LaPt₄Zn intermetallic in F4̄3m was studied in DFT (r2SCAN), where its volume equals 18.4 Å³/atom.

ordered InSb₀.₇₅P₀.₂₅ in P4̄3m was studied in r²SCAN+rVV10, where its volume equals 32.2 Å³/atom.

Within DFT (r2SCAN), Au₄Zn₅ intermetallic in C2/m is found to have a volume of 15.5 Å³/atom.

Within DFT (PBEsol), Pb₂MgSnTe₄ (lead magnesium tin telluride) in R3m is found to have a volume of 31.0 Å³/atom.

Nb₇Mn₆ intermetallic in R3̄m was studied in DFT (r2SCAN), where its volume equals 15.7 Å³/atom.

Within AM05, ZrNi6Al in P4/mmm (at 16 GPa) is found to have a volume of 10.9 Å³/atom.

quadruple perovskite Fe₄Cu₃NdO₁₂ was studied in r²SCAN+U+rVV10, where its volume equals 10.1 Å³/atom. As measured, Fe4Cu3NdO12 (Im-3) has a volume of 9.92 Å³/atom (300 K, diffraction).

Sr₂PdCu₃Sb₄ (strontium palladium copper antimonide) in P4̄m2 was studied in DFT (r2SCAN), where its volume equals 22.7 Å³/atom.

Within DFT (PBEsol), Ca₂Pd₂Cd intermetallic in Immm is found to have a volume of 22.0 Å³/atom.

barium fluorotitanate in R3̄m was studied in DFT (r2SCAN), where its volume equals 14.3 Å³/atom.

Within DFT (r2SCAN), magnesium selenide in P4₂/mnm is found to have a volume of 27.4 Å³/atom.

W2MoS5Se in Cm was studied in GFN1-xTB (tight binding) (remark: doubtful: it relaxed to a cell whose proportions differ from the given one's by over 8%), where its volume equals 17.4 Å³/atom.

Within DFT (PBEsol), BeAg₂SnO₄ (beryllium silver tin oxide) in I4̄ is found to have a volume of 12.8 Å³/atom.

Nb₂NiSe₆ (niobium nickel selenide) in C2/m was studied in r²SCAN+rVV10, where its volume equals 21.8 Å³/atom.

Within r²SCAN+U+rVV10, MnAgSbO₄F₂ in P1̄ is found to have a volume of 11.6 Å³/atom.

TaCoNi₂ intermetallic in I4/mmm was studied in DFT (r2SCAN), where its volume equals 12.1 Å³/atom.

TiGe₃ (titanium germanide) in P2₁/m was studied in DFT (r2SCAN), where its volume equals 19.4 Å³/atom.

cubic antiperovskite AuCa₃N was studied in DFT (r2SCAN), where its volume equals 22.2 Å³/atom. When AuCa3N (Pm-3m) is measured, the volume is 22.42 Å³/atom (diffraction).

BGa₄P₄Sb in R3m was studied in PET-MAD-S 1.6 (machine-learned potential), where its volume equals 19.9 Å³/atom.

Within DFT (r2SCAN), titanium orthosilicate in Pnc2 is found to have a volume of 8.9 Å³/atom.

Within DFT (PBEsol), TaCr2 in Fd-3m is found to have a volume of 13.4 Å³/atom. In the lab, TaCr2 (P63/mmc) shows a volume of 14.11 Å³/atom (diffraction).

Within HSE06+D3(BJ), NSe2 in Im-3 is found to have a volume of 21.9 Å³/atom.

Within DFT (r2SCAN), SrCrNiP₂ (strontium chromium nickel phosphide) in I4̄m2 is found to have a volume of 17.2 Å³/atom.

Within r²SCAN+U, double perovskite barium nickel tungstate is found to have a volume of 13.2 Å³/atom. As measured, it has a volume of 13.11 Å³/atom (diffraction).